rhombohedral magnesium metasilicate (MgSiO₃) [R32], 6 GPa / PBEsol (remark: without LO-TO splitting) / highest-frequency Γ mode without LO–TO splitting 836 cm⁻¹; vs observed: MgSiO3 (R-3) at ambient pressure: highest zone-centre phonon = 802 cm⁻¹ (powder, 293 K, Raman spectroscopy)
pyrochroite Mn(OH)2 [P-3m1] / r2SCAN+U+rVV10 / E_above_hull 0.0 meV per atom / mass density 3.38 g/cc; vs observed: density = 3.26 g/cm³ (298 K)
Bi2Sn2S5 [P-3m1] / r2SCAN+rVV10 / electron density-of-states effective mass 0.53 m_e / effective conduction band density of states (300 K) 9.8e+18 cm^-3 / energy of the next conduction band above the lowest one 0.77 eV / hole effective mass mh* 0.57 m_e / hole DOS mass mdh 2.2 m_e / effective density of states in the valence band at 300 K 8.1e+19 cm^-3
orthorhombic Rb₂PbO₃ [Cmc2₁], n-type conduction / HSE06 + SOC / S at carrier concentration 1e+18 cm⁻³ and T = 300 K -399 μV/K / S at carrier concentration 1e+19 cm⁻³ and T = 300 K -209 μV/K / S at carrier concentration 1e+20 cm⁻³ and T = 300 K -68 μV/K
In₀.₇₅Al₀.₂₅As₀.₈₁₂₅P₀.₁₈₇₅/GaSb interface, pseudomorphic on GaSb(001) / HSE06 + SOC / conduction band discontinuity ΔEc (positive if higher in GaSb) 0.500 eV / valence band discontinuity ΔEv (positive if higher in In₀.₇₅Al₀.₂₅As₀.₈₁₂₅P₀.₁₈₇₅) -0.655 eV / computed band gap of In₀.₇₅Al₀.₂₅As₀.₈₁₂₅P₀.₁₈₇₅ 0.745 eV / computed band gap of GaSb 0.589 eV
monoclinic InGa₂MoO₆ [C2/c], temp. 600 K / r2SCAN+U / phonon thermal conductivity in the a direction inside one 100 nm grain 4.3 W/(m·K) / single-grain lattice thermal conductivity κl (b axis, 100 nm grain) 5.3 W/(m·K) / κL along c in a single 100 nm grain 6.7 W/(m·K)
Ag4SF4 [C2/m] / r2SCAN / resistivity × MFP, worst axis 84.4 ×10⁻¹⁶ Ω m²
ZnBeSe2 [Cm], at 600 K / r2SCAN / cutoff frequency for 50% of the phonon heat transport in 100 nm grains 66 cm⁻¹ / cutoff frequency for 90% of the phonon heat transport in 100 nm grains 155 cm⁻¹
monoclinic Sc₄SnTe₄ [C2/m] / r2SCAN+rVV10 / density of states at the Fermi energy 0.13 per eV per atom
PbCl2-type stannous chloride / r2SCAN+rVV10 / Sn 5s orbital occupancy per atom 1.9 / mean energy of the filled tin 5s states measured from the valence band edge -4.30 eV / Sn 5p orbital occupancy per atom 1.3 / Cl 3p orbital occupancy per atom 5.4 / mean energy of the filled chlorine 3p states measured from the valence band edge -2.38 eV
orthorhombic gallium antimonate (GaSbO₄) [Cmmm], temp. 300 K / r2SCAN / median velocity of phonons carrying heat along the best-conducting direction 3.7 km s⁻¹ / κ-weighted median phonon lifetime for transport along the most conductive direction 11 ps
tetragonal Ca₂BiF₂ [I4/mmm] / r2SCAN / Bi 6s orbital occupancy per atom 1.9 / centre of gravity of the occupied Bi 6s states with respect to the Fermi energy -10.68 eV / Bi 6p orbital occupancy per atom 4.4 / centre of gravity of the occupied Bi 6p states with respect to the Fermi energy -2.09 eV / F 2p orbital occupancy per atom 5.8 / centre of gravity of the occupied F 2p states with respect to the Fermi energy -7.45 eV
monoclinic Co₅Ni₂ [C2/m] / r2SCAN / computed electronic band gap 0.00 eV
orthorhombic LaYO3 [Pnma], Zr on La's site / DD-RSH-CAM / E(1+/1−) - E_VBM 5.73 eV / E_CBM - E(1+/1−) 1.90 eV / E(1−/2−) - E_VBM 6.03 eV / E_CBM - E(1−/2−) 1.61 eV / E(2−/3−) - E_VBM 6.35 eV / E_CBM - E(2−/3−) 1.29 eV
film of tetragonal Pt₂Si(112) on hexagonal LaZn₅(10-10) / r2SCAN+rVV10 / W_sep 3.70 J/m² / minimum interfacial distance 2.59 Å / work function of Pt₂Si minus that of LaZn₅ 1.21 eV
monoclinic Cs₂SnW₃O₁₂ [C2] / r2SCAN / Cs 5p orbital occupancy per atom 6.0 / mean energy of the filled cesium 5p states measured from the valence band edge -6.04 eV / Sn 5s orbital occupancy per atom 0.6 / mean energy of the filled tin 5s states measured from the valence band edge -6.40 eV / Sn 5p orbital occupancy per atom 0.8 / mean energy of the filled tin 5p states measured from the valence band edge -3.85 eV